compound & space group & system & experiment & functional & result \\
\hline
Ba2YNbO6 & Fm-3m & - & band gap 3.8 eV (powder, diffuse reflectance) & GW (G0W0@r²SCAN) & theoretical E$_{gap}$ 4.95 eV \\
Mg$_{3}$RhAu$_{2}$ & P4/mmm & - & - & DFT-r2SCAN & L* value 88; a* value 3; b* 6; CIE 1976 a,b chroma 7 \\
CuHg$_{2}$BS$_{4}$ & I$\bar{4}$ & T = 300 K & - & DFT-r2SCAN & κ$_{lat}$ 0.82 W/m·K; lattice thermal conductivity κ$_{pure}$ of isotopically pure material 0.83 W/m·K; κ$_{L}$ at 100 nm grain size 0.63 W/m·K; lattice component of thermal diffusivity 0.44 mm²/s; heat capacity at constant volume (C$_{v}$) 1.87 MJ/(m³ K); anharmonic linewidth/frequency (heat-capacity-weighted, %) 5.1 \\
Sc$_{3}$Co$_{2}$ & P$\bar{3}$m1 & - & - & DFT-r2SCAN & interband ε$_{2}$ at 3 eV 15; interband ε$_{2}$ at 5 eV 7.8 \\